First-principles data

Formula; Symmetry; Case; Functional; Remark; Result; experiment
hexagonal BiPdBa2S; #194; -; r²SCAN; -; volume 33 Å³ per atom; -
WS2, doped with 10^20.5 cm⁻³ Nb, grown at 1100 °C with anion share 0.9; -; -; VASP (PBEsol); -; "log10 of the holes per cm³ 20.50; supersaturation -0.372 eV"; -
V5CrRu10B4; P4/m; -; GGA-PBE; -; "lattice constant a 9.174 Å; lattice constant c 2.901 Å"; -
(010)-oriented monoclinic Hg2CdMg2S2Te3 surface; #8; thickness t = 4.4 Å; LDA; -; "mean distance to the nearest neighbour 2.529 Å; distance between the film's outermost nuclei 3.252 Å; shortest distance between two atoms 2.355 Å"; -
ferroelectric LiNbO3; R3c; at 4 GPa; AM05; -; computed smallest direct gap 3.492 eV; LiNbO3 (R3c) at ambient pressure: smallest direct gap = 3.9 eV (single crystal, 298 K, direct transition)
hexagonal Os3Mn3Si2P; #189; -; r²SCAN; -; volume 14 Å³ per atom; -
RuPdSi2; P4/mmm; -; LDA; -; "density of states within about 0.2 eV of the Fermi level 0.432 states/eV per atom; mean Fermi velocity 5.244 10⁵ m/s"; -
rhombohedral BaSbO3; #148; -; r²SCAN; -; net moment 0.0 μB per atom; -
tetragonal PtCs4Cl2; #139; -; HSE; -; computed least direct gap 2.77 eV; -
monoclinic CuLi2O2; #12; -; r²SCAN; -; energy of formation -1.5 eV per atom; CuLi2O2 (Immm): formation enthalpy = -1.613 eV/atom (powder, 298 K, oxide melt drop solution calorimetry)
hexagonal CrV2B2P2; #194; -; r²SCAN; -; computed band gap 0.0 eV; -
spinel Al2HgS4; -; -; r²SCAN; -; "flatness of the equilibrium shape 1; elongation of the equilibrium shape 1"; -
ordered Hf0.5Zr0.5O2; #166; -; r²SCAN; -; computed least direct gap 4.15 eV; -
tetragonal ordered Mg0.5Zn0.5Te; #122; -; r²SCAN; -; "density 4.60 g/cm³; energy above competing phases 14 meV/atom; cohesive energy 2.73 eV/atom"; -
rhombohedral Nb2CBr2; #166; -; r²SCAN+rVV10; -; "density 6.35 g/cm³; energy above competing phases -2 meV/atom; cohesive energy 5.78 eV/atom; states at Fermi level 0.21 per eV per atom"; -
SrMnSbAs; Imm2; -; r²SCAN; -; net moment 0.0 μB per atom; -
cubic TiGaCu3Se4; #215; -; r²SCAN; -; energy of formation -0.5 eV per atom; -
(010)-oriented orthorhombic AlIn2As3 surface; #44; thickness t = 18.9 Å; LDA; -; surface electron affinity 4.5 eV; -
rhombohedral Hg5SbTe4; #160; without spin polarization; r²SCAN+rVV10; -; "density 7.89 g/cm³; cohesive energy 1.70 eV/atom; states at Fermi level 0.294 per eV per atom"; -
KBi; P4/mmm; -; r²SCAN+rVV10; -; "least plasma energy over polarisations 1.88 eV; share of sunlight that a flat surface absorbs 30 %; plasmonic quality −ε1/ε2 at 555 nm 6.68; reflectance at 555 nm 70 %; contrast of the reflectance between polarisations at 555 nm 75 points"; -
sphalerite-type CdSe; -; -; GGA-PBEsol; -; "Poisson's ratio (Hill average) 0.366; longitudinal speed of sound in a polycrystal 3.594 km/s; transverse speed of sound in a polycrystal 1.653 km/s; elastic Debye temperature 182.1 K"; CdSe (P63mc): Poisson's ratio = 0.38 (polycrystal, 295 K, from pulse-echo speeds of sound), longitudinal speed of sound = 3.63 km/s, transverse speed of sound = 1.54 km/s (300 K), Debye temperature = 181 K
rock-salt CaS; #225; under uniaxial strain of -1.2% in the [001] direction; HSE06@PBE; -; computed band gap 3.5 eV; unstrained CaS (Fm-3m): band gap = 4.4 eV
zircon-type LuPO4; #141; -; GGA-PBE; -; volume 12 Å³ per atom; volume = 11.40 Å³/atom (diffraction)
triclinic ReMnO4; #2; -; r²SCAN+U; -; density 7.40 g/cm³; -
rock-salt InTe; -; -; AM05; -; "density of states within about 0.2 eV of the Fermi level 0.466 states/eV per atom; mean Fermi velocity 9.898 10⁵ m/s"; -
trigonal Y2O2CN2; #164; -; HSE; -; computed least direct gap 5.20 eV; -
Nb2FeH2; I4/mmm; -; r²SCAN, from the Fermi surface; -; mean plasma frequency 3.56 eV; -
orthorhombic Cr2ThB6; #71; -; r²SCAN, for the best-conducting or the mean polarisation; above a zero of ε1 at 1.53 eV that is too damped to count; energy of the lowest plasmon for the best-conducting or the mean polarisation 10.47 eV; -
K4CrAgAs3; P21/m; -; r²SCAN+rVV10; -; computed least direct gap 1.30 eV; -
tetragonal Ca3N2; #139; -; r²SCAN; -; "largest atomic moment 0.20 μB; magnetisation 0.06 T; size of the spin polarisation at Fermi level 7 %; lead of parallel spins over the best other order 3 meV per magnetic atom"; -
VMnB; Cmcm; -; GGA-PBE; -; "density 6.64 g/cm³; cohesive energy 5.67 eV/atom; states at Fermi level 1.03 per eV per atom"; -
hexagonal Pt3Hf; #194; -; r²SCAN; -; energy of formation -1.1 eV per atom; -